Calculated properties

We ran r2SCAN+U on RbCr2F6 (P4122) and found that its calculated min. direct gap is 0.41 eV.
We ran SevenNet-l3i5 (machine-learned potential) on WP (tungsten phosphide) (P-6m2, #187) and found that its volume per atom is 14 Å3/atom. Measurements on WP (Pnma) find a volume of 14.39 Å³/atom (diffraction).
When Na2O6TeZr (R-3, #148) is calculated with a symmetry test for piezoelectricity, the absolute c-axis piezoelectric strain coefficient d33 is 0.0 pC/N, the max. k_t² is 0.0 %, the maximum longitudinal piezoelectric strain coefficient is 0.0 pC/N, the maximum longitudinal piezoelectric constant e33 is 0.00 C/m², the highest e31,f of a substrate-clamped film is 0.00 C/m² and the g33,max is 0 mV m/N.
When CaCl4Cs2 (Cmcm, #63) is calculated with DD-r2SCANH with spin-orbit coupling, the calculated band gap is 8.2 eV.
We ran RPBE on AuCuIn2 (P-3m1, #164) and found that its density of states within about 0.2 eV of the Fermi energy is 0.430 states/eV per atom and its average Fermi velocity is 9.978 10⁵ m/s.
We ran derived from perturbation theory for the dielectric response (r2SCAN) on Br4ClO3Y (Pc, #7) and found that its in-plane optical anisotropy Δn is 0.628.
We ran r2SCAN on Co5Zn (P-3m1) and found that its maximum local moment m_max is 2.14 μB, its saturation magnetization is 1.59 T, its magnitude of the spin polarisation P at the Fermi energy is 73 % and its energy advantage of parallel spin alignment over the best alternative arrangement is 81 meV per magnetic atom.
When Ir7Si6Ta4 (Im-3m, #229) is calculated with PBE, the ρ_calc is 14.58 g cm⁻³, the atomization energy per atom is 7.05 eV atom⁻¹ and the density of states at the Fermi level is 1.13 per eV per atom.
When AlB2N3 (I-4m2) (+1% biaxial strain in the (100) plane) is calculated with PBEsol, the lowest Γ-point phonon frequency excluding acoustic modes (imaginary reported as negative) is 327.6 cm^-1, the average lattice thermal conductivity at room temperature is 163.2 W m-1 K-1, the κL perpendicular to c at room temperature is 188.9 W m-1 K-1 and the κl,avg (300 K, no isotope scattering) is 174.0 W m-1 K-1.
When La4P3Sb (Pm-3m, #221) is calculated with PBE, the calculated band gap is 0.0 eV.
When In3Pt2 (P-3m1, #164) is calculated with r2SCAN, the density of states within about 0.2 eV of the Fermi energy is 0.206 states/eV per atom, the free-carrier plasma energy averaged over all directions is 5.407 eV, the ab-plane unscreened plasma frequency is 5.897 eV, the ωp ∥ c is 4.259 eV, the orientation-averaged ρλ product is 18.49 10⁻¹⁶ Ω m² and the ρλ figure of merit for basal-plane transport is 15.79 10⁻¹⁶ Ω m².
When Cs5F11Fe2Rb2 (Cmmm, #65) is calculated with r2SCAN+U, the ρ_calc is 4.51 g cm⁻³ and the signed distance to the hull of all other phases (positive above) is 55 meV per atom.
We ran r2SCAN+rVV10 on RhTe6 (R-3, #148) and found that its volume per atom is 28 Å3/atom.
We ran PBEsol on Ca2MgWO6 (Fm-3m) (remark: doubtful) and found that its effective mass of electrons is 1.00 m0.
We ran HSE06 on Mg3NO3Sc (P4/nmm, #129) and found that its formation energy from the elements is -2.6 eV atom⁻¹.
When InPd2Zr (Fm-3m, #225) is calculated with PBE, the incompressibility is 139 GPa.